In the lab, SbO2 (Pna21) shows a band gap of 3.26 eV (powder, UV-vis absorption at room temperature). r2SCANh gives beta-SbO2 (C2/c) a calculated band gap of 3.19 eV.
DFT-r2SCAN gives hexagonal YGaO3 (P6_3cm, No. 185) a calculated band gap of 3.68 eV.
DFT-PBE predicts that RbCuSe (P63/mmc) has a calculated band gap of 0.08 eV.
DFT-r2SCAN gives In3AsSb2 (010) (Imm2, No. 44) (13.5 Å film) a calculated band gap of 0.58 eV.
r2SCAN+U gives calcium chromite (CaCr2O4) (Cmcm, No. 63) a calculated band gap of 2.44 eV.
DFT-HSE06 predicts that RbLi2I3 (P-4m2) has a calculated band gap of 4.96 eV.
Experiment gives YGa2 (C32, P6/mmm) at ambient pressure a band gap of 0 eV (a metal, no gap). DFT-PBE gives YGa2 (P6/mmm, No. 191) (at 1 GPa) a calculated band gap of 0.00 eV.
r2SCAN+rVV10 predicts that rubidium triiodoplumbate (RbPbI3) (Pnma, No. 62) has a calculated band gap of 2.76 eV.
HSE06@PBE predicts that InGaSeTe (C2, No. 5) has a calculated band gap of 0.87 eV.
r2SCAN+rVV10 gives Ag4I3Br (Pm-3m, No. 221) a calculated band gap of 0.76 eV.
r2SCAN+rVV10 predicts that magnesium methanide (Mg2C) (Fm-3m, No. 225) has a calculated band gap of 1.08 eV.
r2SCAN+rVV10 predicts that SrNF (C2/m, No. 12) has a calculated band gap of 0.00 eV.